crystal	space group	system	functional	remark	result	lab value
matlockite-type strontium fluorobromide	-	-	DFT (r2SCAN)	-	stiffness coefficient c11 84.6 GPa; stiffness coefficient c12 27.0 GPa; stiffness coefficient c13 33.7 GPa; stiffness coefficient c33 42.7 GPa; stiffness coefficient c44 28.6 GPa; stiffness coefficient c66 31.0 GPa	C11 88.7 GPa, C13 35 GPa, C33 53.3 GPa
WO(P2O7)	C2/m, No. 12	S_O center, 4i position, fractional coordinates 0.01, 0, 0.76	r²SCAN+rVV10 with HSE06 band edges	further charges may be stable	E_CBM - E(0/4+) 2.27 eV	-
Cs2TcP2	Ibam, No. 72	-	r²SCAN+rVV10	-	ωp 1.86 eV; RMS Fermi velocity 2.60 ×10⁵ m/s; product of electrical resistivity ρ and carrier mean free path λ 43.3 ×10⁻¹⁶ Ω m²; ωp,min 0.47 eV; highest plasma frequency ωp in any direction 3.09 eV; ρ0λ along the best axis 17.1 ×10⁻¹⁶ Ω m²	-
In3AlP4	P-43m	-	strained cells' stresses (r²SCAN+rVV10)	-	P-wave modulus M as provided to AMSET 125 GPa	-
Cs2KEuF6	P-1, No. 2	-	DFT (r2SCAN)	-	volume per atom 21.5 Å³ per atom	-
NaMgPSO3·9H2O	P21, No. 4	-	r²SCAN+rVV10	-	incompressibility 35 GPa	-
ordered Hf0.2Ti0.8N (310)	I4/m, No. 87	-	DFT (r2SCAN)	-	surface energy γ 1.51 J/m²	-
Na3CeNp2Te6	C2/m, No. 12	-	r²SCAN+rVV10	-	net magnetization 0.27 T	-
CoNi2	Pnma, No. 62	-	DFT (r2SCAN)	-	maximum local moment m_max 2.06 μ_B; net magnetization 1.24 T; spin polarization ratio at the Fermi energy (absolute value) 69 %; energy of the lowest non-ferromagnetic order relative to the ferromagnetic state 98 meV per magnetic atom	-
rubidium lanthanum tungstate	C2/m, No. 12	valence-band holes	HSE06+SOC	The holes are so heavy that they may hop rather than move in bands, which the calculation assumes	S (600 K, doping 1e+18 cm⁻³) 756 uV/K; S (600 K, doping 1e+19 cm⁻³) 557 uV/K; S (600 K, doping 1e+20 cm⁻³) 359 uV/K; S (600 K, doping 1e+21 cm⁻³) 160 uV/K	-
Ba2PbF8	Cm	-	DFT (r2SCAN)	-	E above hull 45 meV/atom; cohesive energy Ec 4.55 eV per atom; D_calc 6.13 g/cm3; energy of formation including the spin-orbit interaction -3.260 eV per atom	-
AgScV2Te4	R3m, No. 160	-	DFT (r2SCAN)	-	formation enthalpy -0.72 eV per atom	-
ordered LaPd2SbAs0.5P0.5	P-4m2, No. 115	(1+1) SL	DFT-LDA	-	theoretical band gap 0.00 eV	-
Rb2KPuF6	P21/c, No. 14	-	r²SCAN+U	-	5f-projected electron count per Pu site in the occupied bands 5.2; centroid of the occupied Pu 5f PDOS (E_VBM = 0) -0.37 eV; 2p-projected electron count per F site in the occupied bands 5.6; centroid of the occupied F 2p PDOS (E_VBM = 0) -5.01 eV	-
ScCo3Al2	P4/mmm, No. 123	-	DFT (PBEsol)	-	lowest Γ-point phonon frequency excluding acoustic modes (imaginary reported as negative) 146.3 1/cm	-
Au4GaGe	P4/mmm	-	DFT (r2SCAN)	-	bare Drude plasma energy 8.02 eV; minimum unscreened ħω_p over polarizations 7.96 eV; lowest plasmon excitation energy 11.42 eV; plasmonic figure of merit −ε′/ε″ at 633 nm 2.4; solar-weighted absorptance of an optically thick sample 19 %; visible transmittance T_vis at a film thickness of 10 nm 39 %	-
Y3CoCu	C2/m	-	DFT (r2SCAN)	-	stiffness coefficient c11 86.1 GPa; stiffness coefficient c12 18.1 GPa; stiffness coefficient c13 38.3 GPa; stiffness coefficient c22 86.4 GPa; stiffness coefficient c23 39.0 GPa; stiffness coefficient c33 96.7 GPa	-
ZrSe2 on SnS2	-	-	r²SCAN+rVV10 with HSE06 band edges	-	conduction band offset (ZrSe2 relative to SnS2) -0.00255 eV	-
niobium monotelluride	P63/mmc, No. 194	-	r²SCAN+SOC	-	electronic density of states near the Fermi level (within about 0.2 eV) 0.694 states/eV per atom; average Fermi velocity 4.531 10⁵ m/s	-
BeO	P63/m	at 6 GPa	PET-OMat-S+D3(BJ) (machine-learned potential)	-	volume per atom 7.9 Å³ per atom	BeO (P63mc) at ambient pressure: volume 6.90 Å³/atom (diffraction)
cubic BaF2 (111) on a tetragonal CaMoO4 (001) substrate	-	-	r²SCAN+rVV10	-	work of separation per unit area 0.738 J/m²; smallest cross-interface atomic separation 2.26 Å; interface dipole potential -1.14 eV	-
SrCa2Ga2Al2	R-3m, No. 166	-	DFT (r2SCAN)	-	formation enthalpy -0.37 eV per atom	-
CaY2HfO6	R3	-	DFT (r2SCAN)	-	4d-projected electron count per Y site in the occupied bands 1.2; centroid of the occupied Y 4d PDOS (E_VBM = 0) -2.01 eV; 5d-projected electron count per Hf site in the occupied bands 1.7; centroid of the occupied Hf 5d PDOS (E_VBM = 0) -2.41 eV; 2p-projected electron count per O site in the occupied bands 5.0; centroid of the occupied O 2p PDOS (E_VBM = 0) -1.39 eV	-
Ba3NF3	P21/m	-	hybrid DFT (HSE06)	-	theoretical smallest direct band-gap energy Eg,dir 2.63 eV; theoretical band gap including spin-orbit coupling 2.27 eV	-
CsNiHfS3	P-1, No. 2	-	DFT (r2SCAN)	-	magnitude of the Ni quadrupole coupling constant 27.9 MHz; highest Ni NQR frequency 14.0 MHz; EFG tensor eigenvalue Vzz for Hf -5.73 ×10²¹ V/m²; EFG asymmetry parameter η at the Hf site 0.82; magnitude of the Hf quadrupole coupling constant 467 MHz; highest Hf NQR frequency 92.8 MHz	-
Na2TlCrCl8	P2/m, No. 10	-	r²SCAN+U+rVV10	-	net magnetization 0.12 T	-
SrCa2Ge4	Immm, No. 71	-	DFT (r2SCAN)	-	orbital-resolved DOS at EF for Sr 4d (eV⁻¹ per Sr atom) 0.22; orbital-resolved DOS at EF for Ca 3d (eV⁻¹ per Ca atom) 0.35; orbital-resolved DOS at EF for Ge 4s (eV⁻¹ per Ge atom) 0.059; orbital-resolved DOS at EF for Ge 4p (eV⁻¹ per Ge atom) 0.32	-
La2FeAuC	P4/mmm, No. 123	-	DFT (r2SCAN)	-	total DOS at the Fermi energy calculated with SOC 0.53 per eV per atom	-
Fr3AuCl2	Immm, No. 71	-	r²SCAN+rVV10	-	average atomic basin volume of francium from Bader analysis 44.8 Å^3; average atomic basin volume of gold from Bader analysis 48.6 Å^3; average atomic basin volume of chlorine from Bader analysis 39.7 Å^3	-
MgY3N	Pm-3m, No. 221	+3% (001) biaxial strain, out-of-plane dimension fixed	hybrid DFT (HSE06)	without LO-TO splitting	highest phonon wavenumber at q = 0 (without LO–TO splitting) 310 1/cm	-
MgNiGe2O6	C2/c, No. 15	-	r²SCAN+U	-	E above hull 54 meV/atom; D_calc 4.60 g/cm3	-
orthorhombic barium metasilicate	-	300 K	DFT (r2SCAN)	-	median group velocity vg of the heat carriers in the direction of maximum thermal conductivity 2.3 km/s	-